TaMoPt$_{6}$ (No. 187) | PBEsol+DMFT | electronic specific heat coefficient: 11.088 mJ/(mol K²)
TaWCr$_{2}$(110) (No. 225), 8.6 Å thin film | PBEsol+DMFT | electronic specific heat coefficient: 13.988 mJ/(mol K²)
YNiIn$_{2}$ (No. 63) | r2SCAN meta-GGA | equilibrium volume at 300 K: 20.86 Å³/atom | theoretical density at a temperature of 300 K: 7.51 g/cm3 | static bulk modulus B$_{0}$: 88 GPa | inverse compressibility at 0 K: 87 GPa | inverse compressibility at 300 K: 84 GPa | C$_{p}$(300 K): 99.6 J/(mol K) [observed: volume 20.52 Å³/atom (diffraction)]
BeCdSi$_{2}$As$_{4}$ (No. 82) | r2SCAN meta-GGA | isochoric heat capacity C$_{V}$ at T = 50 K: 44.8 J/(mol K) | isochoric heat capacity C$_{V}$ at T = 100 K: 95.2 J/(mol K) | isochoric heat capacity C$_{V}$ at T = 200 K: 151.2 J/(mol K) | isochoric heat capacity C$_{V}$ at T = 298 K: 174.4 J/(mol K) | isochoric heat capacity C$_{V}$ at T = 600 K: 192.8 J/(mol K) | isochoric heat capacity C$_{V}$ at T = 1000 K: 196.8 J/(mol K)